First-principles data

bismuth(III) selenide (R-3c) / PET-OMat-S+D3(BJ) (machine-learned potential) / mean lattice thermal conductivity at 300 K: 0.905 W/(m K) / lattice thermal conductivity across the c axis at 300 K: 0.891 W/(m K) / lattice thermal conductivity along the c axis at 300 K: 0.934 W/(m K) / mean lattice thermal conductivity at 300 K with a single isotope of each element: 0.908 W/(m K); vs experimental value: Bi2Se3 (R-3m): thermal conductivity = 1.74 W/(m K) (in the basal plane, 300 K, less the electrons' part, lattice part); Bi2Se3 (tetradymite, R-3m): thermal conductivity = 2.4 W/(m K) (300 K)